Calculated properties

In the lab, PbTe (Fm-3m) shows a C44 of 13.4 GPa (300 K), a Poisson's ratio of 0.26, a longitudinal speed of sound of 2900 m/s, or 2.9 km/s (NaCl type), a transverse speed of sound of 1600 m/s (NaCl type) and a Debye temperature of 129 K (from fit of thermal expansion V(T), neutron powder diffraction). We ran GGA-PBEsol on rocksalt lead(II) telluride [Fm-3m] and found that its elastic constant C44 is 14.85 GPa, its Poisson's ratio (Hill average) is 0.248, its longitudinal speed of sound in a polycrystal is 3.130 km/s, its transverse speed of sound in a polycrystal is 1.812 km/s and its elastic Debye temperature is 185.9 K.
When CoPtAl2 [P4/mmm] is calculated with SevenNet-0 (machine-learned potential), the elastic constant C44 is 61.25 GPa and the Poisson's ratio (Hill average) is 0.401.
When HfTiC2 [I4_1/amd] is calculated with PET-OMAD-S (machine-learned potential), the elastic constant C44 is 130.9 GPa, the Poisson's ratio (Hill average) is 0.242, the longitudinal speed of sound in a polycrystal is 7.052 km/s, the transverse speed of sound in a polycrystal is 4.115 km/s and the elastic Debye temperature is 608.3 K.
When BAl2P2As [I-4m2] is calculated with PET-OMAD-S (machine-learned potential), the elastic constant C44 is 57.91 GPa, the Poisson's ratio (Hill average) is 0.284, the Vickers hardness (empirical estimate) is 7.305 GPa, the longitudinal speed of sound in a polycrystal is 7.166 km/s, the transverse speed of sound in a polycrystal is 3.938 km/s and the elastic Debye temperature is 499.7 K.
When CdZn2Se3 [I-4m2] is calculated with PET-OMAD-S (machine-learned potential), the elastic constant C44 is 30.96 GPa, the Poisson's ratio (Hill average) is 0.326, the longitudinal speed of sound in a polycrystal is 3.994 km/s, the transverse speed of sound in a polycrystal is 2.027 km/s and the elastic Debye temperature is 234.0 K.
We ran DFT-LDA on LiAg2Al [Fm-3m] and found that its elastic constant C44 is 67.43 GPa, its Poisson's ratio (Hill average) is 0.319, its longitudinal speed of sound in a polycrystal is 4.594 km/s, its transverse speed of sound in a polycrystal is 2.368 km/s and its elastic Debye temperature is 322.5 K.
When LaAg3B2 [P6/mmm] is calculated with PET-MAD-S 1.6 (machine-learned potential), the elastic constant C44 is 59.71 GPa, the Poisson's ratio (Hill average) is 0.335, the longitudinal speed of sound in a polycrystal is 4.440 km/s, the transverse speed of sound in a polycrystal is 2.213 km/s and the elastic Debye temperature is 294.2 K.
When LiPd2Sn [Fm-3m] is calculated with GGA-PBEsol, the elastic constant C44 is 63.22 GPa and the Poisson's ratio (Hill average) is 0.408.
We ran EAM (force field) on TiCuAl2 [P4/mmm] (remark: doubtful: it relaxed to a cell whose proportions differ from the given one's by over 8%) and found that its elastic constant C44 is 47.17 GPa, its Poisson's ratio (Hill average) is 0.303, its longitudinal speed of sound in a polycrystal is 5.382 km/s, its transverse speed of sound in a polycrystal is 2.863 km/s and its elastic Debye temperature is 379.4 K.
Measurements on Ge (Fd-3m) at ambient pressure find a longitudinal speed of sound of 5.41 km/s and a transverse speed of sound of 3.1 km/s (293 K). Measurements on Ge (diamond cubic, Fd-3m) at ambient pressure find a Poisson's ratio of 0.278 (125 to 375 K). Measurements on Ge (phase not stated) at ambient pressure find a Debye temperature of 374 K (listed as high-temperature value). When hexagonal-diamond germanium (6 GPa) is calculated with GGA-PBEsol, the elastic constant C44 is 39.69 GPa, the Poisson's ratio (Hill average) is 0.277, the longitudinal speed of sound in a polycrystal is 5.334 km/s, the transverse speed of sound in a polycrystal is 2.961 km/s and the elastic Debye temperature is 355.1 K.
We ran PET-OMAD-S (machine-learned potential) on Zr2TaC2N [P-3m1] and found that its elastic constant C44 is 190.7 GPa, its Poisson's ratio (Hill average) is 0.244, its longitudinal speed of sound in a polycrystal is 6.979 km/s, its transverse speed of sound in a polycrystal is 4.063 km/s and its elastic Debye temperature is 590.1 K.
When ZrHfN2 [R-3m] is calculated with PET-OMAD-S (machine-learned potential), the elastic constant C44 is 192.1 GPa, the Poisson's ratio (Hill average) is 0.263, the longitudinal speed of sound in a polycrystal is 6.443 km/s, the transverse speed of sound in a polycrystal is 3.656 km/s and the elastic Debye temperature is 534.9 K.
When Ge3C [P-4m2] is calculated with PET-OMAD-S (machine-learned potential), the elastic constant C44 is 78.39 GPa, the Poisson's ratio (Hill average) is 0.265, the Vickers hardness (empirical estimate) is 8.675 GPa, the longitudinal speed of sound in a polycrystal is 5.626 km/s, the transverse speed of sound in a polycrystal is 3.180 km/s and the elastic Debye temperature is 411.1 K.
In the lab, TaC (B1, Fm-3m) at ambient pressure shows a C44 of 153 GPa (single crystal, ultrasonics). In the lab, TaC (Fm-3m) at ambient pressure shows a Poisson's ratio of 0.24 (experiment of Brown et al. 1966) and a Debye temperature of 489 K (calorimetric, computed per mole of metal atoms only, low-temperature specific heat). We ran DFT-LDA on rocksalt tantalum monocarbide (7.5 GPa) and found that its elastic constant C44 is 191.2 GPa, its Poisson's ratio (Hill average) is 0.238, its longitudinal speed of sound in a polycrystal is 6.914 km/s, its transverse speed of sound in a polycrystal is 4.055 km/s and its elastic Debye temperature is 609.1 K.
When CoPtNi [P3m1] is calculated with PET-OMat-S (machine-learned potential), the elastic constant C44 is 78.67 GPa and the highest zone-centre vibration of the computed cell is 273.7 cm⁻¹.
When InB2P3 [I-4m2] is calculated with PET-OMAD-S (machine-learned potential), the elastic constant C44 is 75.13 GPa, the Poisson's ratio (Hill average) is 0.274, the Vickers hardness (empirical estimate) is 9.353 GPa, the longitudinal speed of sound in a polycrystal is 6.919 km/s, the transverse speed of sound in a polycrystal is 3.861 km/s and the elastic Debye temperature is 515.8 K.